Compound  Space group  Case  Functional  Remark  Result  lab value
MnLi<sub>2</sub>SiO<sub>4</sub>  #121  -  r²SCAN  -  volume 10.3 Å³/atom  MnLi2SiO4 (Pmn21): volume = 10.52 Å³/atom (295 K, diffraction)
O1-CoO2  P-3m1  -  r2SCAN+rVV10  the magnetic order is undecided  net moment 0.00 μB/atom  -
ZnCsPS<sub>4</sub>  #4  -  r2SCAN+rVV10  -  energy of formation -0.84 eV/atom  -
Zr<sub>2</sub>TiHfO<sub>8</sub>  #111  -  GGA-PBEsol  -  volume 10.7 Å³/atom  -
KNaBr2  R-3m  -  r2SCAN+rVV10  -  energy of formation -1.88 eV/atom  -
MgIBr  #160  -  AMSET in r2SCAN with spin-orbit coupling  -  Seebeck coefficient with 10¹⁹ holes per cm³ at 300 K by AMSET 343 μV/K  -
B20 FeSi  -  at p = 8 GPa  GGA-PBEsol  -  lattice constant a 4.361 Å; density 6.722 g/cm³; mean distance to the nearest neighbour 2.242 Å; shortest distance from Fe to its first shell of neighbours 2.242 Å; longest distance from Fe to its first shell of neighbours 2.676 Å; change in volume -3.046 %  FeSi (cubic, P213) at ambient pressure: a = 4.489 Å, density = 6.21 g/cm³
FeLuC<sub>2</sub>  #38  -  r²SCAN  -  density 9.16 g/cm³; energy above competing phases 48 meV/atom; cohesive energy 6.32 eV/atom; states at Fermi level 0.41 per eV per atom  -
MoWS<sub>3</sub>Se  #8  ultrathin sheet, number of layers: 1  PBE+D3(BJ)  -  cleavage energy 0.56 J/m2  -
half-Heusler ZnLiP  -  uniaxial [001] strain of -1%  rev-vdW-DF2  -  energy relative to the unstrained cell 0.567 meV/atom; uniaxial stress, positive in tension -1.106 GPa  -
LiSb  #123  -  r2SCAN, from the optical spectrum  -  plasma energy of the free electrons 8.56 eV  -
ZnGeP2  P-4m2  S substituting for P, 1 in 16  PW91  doubtful: it includes the strain energy of another functional's geometry  substitution energy -0.03 eV  -